DFT results

We ran r2SCAN+U+rVV10 on Fe2UI8 (C2/m) and found that its energy above hull (E_hull) is 60 meV/atom, its crystal density is 5.12 g cm⁻³ and its ΔH_f (incl. SOC) is -0.646 eV per atom.
We ran r²SCAN on Ba3Ag4Au4 intermetallic (#71) and found that its R(450 nm) is 42 %, its R(550 nm) is 52 %, its R(633 nm) is 56 % and its R(650 nm) is 58 %.
We ran DD-RSH-CAM with spin-orbit coupling on chalcopyrite ZnGeAs2 and found that its calculated band gap is 1.18 eV. Experimentally, it has a band gap of 1.15 eV.
When HgInAu4Ag2Mg4 (#10) is calculated with TM, the calculated band gap is 0.00 eV.
When the Bi 4f7/2 core level of gallium bismuth arsenide Ga8BiAs7 (#216) is calculated with HSE06, the E_B referred to the valence-band maximum (VBM) is 154.97 eV.
When Sn (#189) is calculated with PET-OMAD-S (machine-learned potential), the volume is 26.3 Å³ per atom. In experiments on Sn (I41/amd), the volume is 27.06 Å³/atom (298 K, diffraction).
When the (1-10) surface of Tm2Hf2O7 (P1) is calculated with HSE06, as a correction to r2SCAN (remark: a learned potential puts a cut that couldn't be used 0.25 J/m² lower; 4f levels left out), the surface EA (HSE06) is 0.54 eV and the surface ionisation energy calculated with HSE06 is 6.57 eV.
When Ag_Au (site 2 of 3) in Sr2Au4ZnAl3 intermetallic (#115) (5% Ag doping) is calculated with r²SCAN, the near-Fermi-level density of states (DOS, window half-width ≈ 0.4 eV) is 0.461 states/eV per atom.
When Rb3MgCd2Br9 (P-3m1) is calculated with HSE06, the calculated band gap is 2.60 eV.
We ran r2SCAN+U on Ca2CuP2O8 (#2) and found that its closest P–O contact distance is 1.53 Å, its closest Cu–O contact distance is 1.94 Å and its closest Ca–O contact distance is 2.34 Å.
When the lanthanum molybdenum oxide La7Mo7O30 (#2) is calculated with r2SCAN+U (remark: the magnetic order is undecided), the maximum local moment m_max is 0.54 μB, the μ_0M_s is 0.06 T and the ferromagnetic stabilization energy relative to the lowest competing magnetic order is 0.0 meV per magnetic atom.
We ran r2SCAN+rVV10 on SnS (P4/nmm) and found that its volume is 25.6 Å³ per atom. Measurements on SnS (Pnma) find a volume of 24.54 Å³/atom (diffraction).
We ran r²SCAN on Ca2Ir2Ga intermetallic (#15) and found that its Re(ε) at 633 nm is 3.9 and its absorptive part ε_2 of the complex permittivity for 633 nm light is 15.
When Cu2ScO4 (I41/a) is calculated with r²SCAN, the electron effective mass for density of states calculations is 2.2 m_e, the CB effective density of states at 300 K is 8.4e+19 cm^-3, the energy of the next same-spin conduction band above the lowest conduction band is 0.04 eV, the hole effective mass m_h* is 7.7 m_e, the density of states effective mass of holes is 7.2 m_e and the N_V (300 K) is 4.8e+20 cm^-3.
When Ti3VGa2 (P-3m1) is calculated with r²SCAN, the unsigned quadrupole coupling constant (QCC) of Ga is 7.48 MHz and the highest Ga NQR frequency is 3.74 MHz.
When the sodium barium palladium hydride NaBaPdH3 (#194) is calculated with r²SCAN, the α_h is 2.11, the E_bind of the hole polaron is 80 meV, the h⁺ polaron eff. mass is 1.3 m_e and the ⟨ħω_LO⟩ is 37 meV.